Benchmark for chalcopyrite ZnSiAs2

Band gap
- calculated, DFT (PBEsol): 1.03 eV
- calculated, QSGW with the vertex: 2.03 eV
- calculated, GW (G₀W₀@r²SCAN): 1.93 eV
- calculated, LMBJ: 1.79 eV
- calculated, GW (G₀W₀@HSE06): 1.85 eV
- calculated, RS-DDH: 1.65 eV
- calculated, DFT (PBE): 0.88 eV
- calculated, MS2: 1.38 eV
- calculated, DD-RSH-CAM with spin-orbit coupling: 1.69 eV
- calculated, mBJ: 1.76 eV
- calculated, revPBE+D3: 1.13 eV
- calculated, DFT-LDA: 0.99 eV
- calculated, DFT (r2SCAN): 1.43 eV
- calculated, PBE0: 2.42 eV
- measured: 1.74 eV (experimental pseudodirect gap quoted from Landolt-Börnstein)
- measured: 1.7 eV (chalcopyrite, 300 K, direct)
- measured: 1.75 eV

Electron mobility at 300 K
- calculated, AMSET without the carriers' screening of phonons (r²SCAN's bands fitted to HSE06's, with spin-orbit coupling): 543 cm²/(V s)
- calculated, PBEsol on HSE06 bands with spin–orbit coupling: 412.1 cm²/(V s)
- measured: 40 cm²/(V s) (1e+09 carriers per cm³, 298 K)

Melting point
- calculated, DFT (r2SCAN): 1355 K
- calculated, DFT (PBEsol): 1049 K
- measured: 1311 K (chalcopyrite)
- measured: 1350 K (approximate)
- measured: 1067 °C, or 1340 K (or peritectic or liquidus temperature)
- measured: 1372 K

Formation energy
- calculated, HSE06+D3: -0.239 eV/atom
- calculated, r²SCANh: -0.3 eV/atom
- calculated, DFT (r2SCAN): -0.279 eV/atom
- calculated, hybrid DFT (HSE06): -0.272 eV/atom
- calculated, DFT (PBE): -0.2 eV/atom
- calculated, PBE0: -0.277 eV/atom
- calculated, BLYP: -0.204 eV/atom
- calculated, DFT (PBEsol): -0.168 eV/atom
- calculated, revPBE: -0.177 eV/atom
- calculated, PBE+D3: -0.156 eV/atom
- calculated, PET-OMat-S+D3(BJ) (machine-learned potential): -0.142 eV/atom
- calculated, SevenNet-l3i5 (machine-learned potential): -0.198 eV/atom
- calculated, RPBE: -0.172 eV/atom
- calculated, DFT-LDA: -0.177 eV/atom
- measured: -92.9 kJ/mol, or -0.241 eV/atom (formation enthalpy)

Entropy at 300 K
- calculated, PET-OMAD-S (machine-learned potential): 120.7 J/(K mol ZnSiAs2)
- calculated, DFT (PBEsol): 121.5 J/(K mol ZnSiAs2)
- measured: 129 J/(mol K) (standard entropy, 298 K, integrated from measured Cp, low-temperature calorimetry)

Debye temperature
- calculated, DFT (PBE): 358.3 K
- calculated, PET-OMAD-S (machine-learned potential): 362 K
- calculated, DFT (PBEsol): 364.8 K
- calculated, DFT (r2SCAN): 382 K
- calculated, WC: 365.6 K
- calculated, PET-OMAD-S+D3(BJ) (machine-learned potential): 362.3 K
- calculated, PET-OMat-S (machine-learned potential): 366.3 K
- measured: 336 K (chalcopyrite)
- measured: 347 K (chalcopyrite, calorimetric, 0 K value, low-temperature specific heat)

Lattice thermal conductivity at 300 K
- calculated, DFT (PBEsol): 19.34 W/(m K)
- calculated, Boltzmann equation in r²SCAN+rVV10: 22.78 W/(m K)
- calculated, Boltzmann equation in PBEsol: 19.24 W/(m K)
- calculated, PET-MAD-S 1.6 (machine-learned potential): 24.14 W/(m K)
- calculated, DFT (r2SCAN): 21.8 W/(m K)
- calculated, PET-OMAD-S (machine-learned potential): 19.71 W/(m K)
- calculated, PET-OMat-S (machine-learned potential): 17.25 W/(m K)
- calculated, Boltzmann equation in r²SCAN: 22.01 W/(m K)
- calculated, Boltzmann equation in the hybrid HSE06, by the Boltzmann equation in HSE06: 21.04 W/(m K)
- calculated, Boltzmann equation in PET-MAD, on a structure that the potential relaxed and DFT didn't, by the Boltzmann equation in a learned potential: 24.58 W/(m K)
- calculated, Boltzmann equation in the hybrid HSE06: 21.06 W/(m K)
- measured: 0.14 W/(cm K), or 14 W/(m K) (thermal conductivity, 300 K)

Electronic dielectric constant
- calculated, DFT (PBE): 13.2
- calculated, r²SCANh: 10.21
- calculated, r²SCAN with independent particles and G0W0's gap, on the r²SCAN structure: 10.1
- calculated, DFT (r2SCAN): 10.98
- calculated, BLYP: 14.4
- calculated, PBE0: 10
- calculated, revPBE: 13.1
- calculated, DFT-LDA: 12.9
- calculated, r²SCAN, on the r²SCAN+rVV10 structure: 11
- calculated, r²SCAN+D3: 10.9
- calculated, r²SCAN with independent particles and r²SCAN's gap, on the r²SCAN structure: 11.2
- calculated, hybrid DFT (HSE06): 10.3
- calculated, DFT (PBEsol): 13
- calculated, r²SCAN shifted to the HSE06 gap: 10.4
- measured: 10.308 (in the basal plane)

Density
- calculated, hybrid DFT (HSE06): 4.66 g/cm³
- calculated, r²SCAN+D4: 4.76 g/cm³
- calculated, DFT (PBEsol): 4.724 g/cm³
- calculated, r²SCAN+rVV10: 4.75 g/cm³
- calculated, DFT (PBE): 4.538 g/cm³
- calculated, HSE06+D3: 4.86 g/cm³
- calculated, DFT (r2SCAN): 4.71 g/cm³
- calculated, r²SCANh: 4.72 g/cm³
- calculated, HSEsol: 4.79 g/cm³
- measured: 4.7 g/cm³ (chalcopyrite)

Lattice constant a
- calculated, DFT (PBE): 5.673 Å
- calculated, HSE06+D3: 5.554 Å
- calculated, r²SCAN+D4: 5.584 Å
- calculated, DFT (r2SCAN): 5.606 Å
- calculated, r²SCANh: 5.601 Å
- calculated, hybrid DFT (HSE06): 5.624 Å
- calculated, DFT (PBEsol): 5.594 Å
- calculated, BLYP: 5.772 Å
- calculated, PBE0: 5.627 Å
- calculated, r²SCAN+D3: 5.575 Å
- calculated, DFT-LDA: 5.531 Å
- calculated, RPBE: 5.727 Å
- calculated, r²SCAN+rVV10: 5.586 Å
- calculated, HSEsol: 5.576 Å
- measured: 5.606 Å (experimental value quoted from earlier work)
- measured: 5.59 Å (chalcopyrite)
- measured: 5.61 Å